First-principles data

crystal  space group  system  measured  functional  result
SrPtB  P-6m2  wavelength: 532, thickness: 10  -  PBEsol, for the best-conducting or the mean polarisation  lowest plasmon energy for the most conductive or the average polarisation 7.86 eV
LiBGeO4  I-4  -  -  DFT-PBEsol  min. optical phonon freq. at Γ (imag. as negative) 230.9 cm⁻¹; average lattice thermal conductivity at room temperature 19.42 W m-1 K-1; in-plane (⊥ c) lattice thermal conductivity at room temperature 19.66 W m-1 K-1; c-axis phonon thermal conductivity κph at room temperature 18.95 W m-1 K-1; average lattice thermal conductivity of the isotopically pure crystal at room temperature 20.18 W m-1 K-1
VNb2CN2  I4/mmm  on the lattice of ZrNb2CN2  -  DFT-r2SCAN  density of states within about 0.2 eV of the Fermi energy 0.559 states/eV per atom; free-carrier plasma energy averaged over all directions 6.438 eV; basal-plane Drude plasma energy ħω_p 7.781 eV; bare c-axis plasma frequency ωp,c 1.801 eV; direction-averaged ρλ 7.113 10⁻¹⁶ Ω m²; basal-plane ρλ 4.880 10⁻¹⁶ Ω m²
macedonite (lead titanate)  -  at 15 GPa  -  DFT-HSE06  calculated band-gap energy 2.61 eV
MgMnVTe3  P-6m2  double counting: following, kelvin: 600  -  PBEsol+DMFT at 600 K, paramagnetic  DMFT band gap in the paramagnetic phase 0.7 eV; largest long-lived local moment of the paramagnet along a single axis from dynamical mean-field theory 4.8 μB; largest instantaneous local magnetic moment along one axis from DMFT 4.79 μB
IrCuGa2  P4/mmm  -  -  DFT-PBEsol  basal-plane ρλ 19.05 10⁻¹⁶ Ω m²; ρ × λ parallel to the c axis 8.867 10⁻¹⁶ Ω m²
Cs2CuBeF6  P21/m  -  -  DFT-r2SCAN  theoretical density 4.08 g/cm3; decomposition energy ΔEd (compound minus competing phases) 63 meV per atom; E_coh per atom 4.24 eV atom⁻¹
CsAsO2  Pbcm  (100) surface  -  r2SCAN+rVV10  surface IP 5.84 eV
carbon  -  two-dimensional crystal, +1.2% uniaxial strain in its plane, at right angles to a shortest lattice vector  -  PET-OMAD-S (machine-learned potential)  min. optical phonon freq. at Γ (imag. as negative) 877.0 cm⁻¹
dibarium silicide  Pnma  -  formation enthalpy = -107 kJ/mol (powder, Knudsen effusion vapour pressures)  DFT-r2SCAN  E_f -0.45 eV atom⁻¹
Mo2IrB2  P4/mbm  -  Mo2IrB2 (Pnnm): volume = 11.20 Å³/atom (diffraction)  DFT-r2SCAN  V/N 11.2 Å³ per atom
NaAuSO4  C2/c  -  -  DFT-r2SCAN  theoretical density 5.16 g/cm3; E_coh per atom 3.99 eV atom⁻¹
NaAuTe  Cmme  -  -  r2SCAN+rVV10  static εr 10.8
Er3CuSiS7  P63  -  -  r2SCAN, of the electrons alone, at long wavelengths  refractive index 2.626; refractive index anisotropy (Δn) 0.054
Rh3B  Cmcm  -  -  DFT-r2SCAN  E_f -0.22 eV atom⁻¹
CsLuS2O8  C2/m  +1% biaxial strain in the (100) plane  -  MACE-MPA-0+D3(BJ) (machine-learned potential)  energy relative to the unstrained structure 0.633 meV per atom; mean in-plane normal stress in the tension-positive convention 0.548 GPa
BeGeN2  Pna21  -  BeGeN2 (Pmc21): band gap = 4.9 eV (powder, diffuse reflectance)  DFT-HSE06  calculated Eg^dir 5.03 eV
V3AlC  Pm-3m  -  -  DFT-r2SCAN  theoretical density 4.99 g/cm3; E_coh per atom 5.40 eV atom⁻¹; density of states at the Fermi energy 0.60 per eV per atom
cadmium chloride  -  two-dimensional crystal, two layers, turned 180°, Cl over Cl  -  DFT (LDA)  bilayer binding energy 0.052 J/m²
magnesium arsenide  C2/m  -  -  PET-OMAD-S (machine-learned potential)  K0 54 GPa
PtBeSi3  P3m1  -  -  DFT-r2SCAN  E_coh per atom 4.87 eV atom⁻¹; density of states at the Fermi energy 0.358 per eV per atom
GaSb with 10^19 cadmium dopant atoms per cubic centimetre, synthesized at 400 °C with the anion share set to 0.8  -  -  -  VASP (PBEsol with hybrid band edges)  log10 of the free hole concentration p in cm⁻³ 19.00; log₁₀ of the concentration of compensating charges in cm⁻³ 13.37; dopant supersaturation -0.114 eV
CsLi2PbCl5  P4/mmm  -  -  r2SCAN+rVV10  lowest optical phonon frequency at Γ 39 cm⁻¹; frequency of the highest optical mode at the Γ point (LO–TO splitting included) 401 cm⁻¹; average polar-mode frequency ⟨ω⟩ 62 cm⁻¹
La4O4Te3I4  P2  -  -  r2SCAN+rVV10  theoretical density 5.40 g/cm3; decomposition energy ΔEd (compound minus competing phases) 42 meV per atom; E_coh per atom 5.22 eV atom⁻¹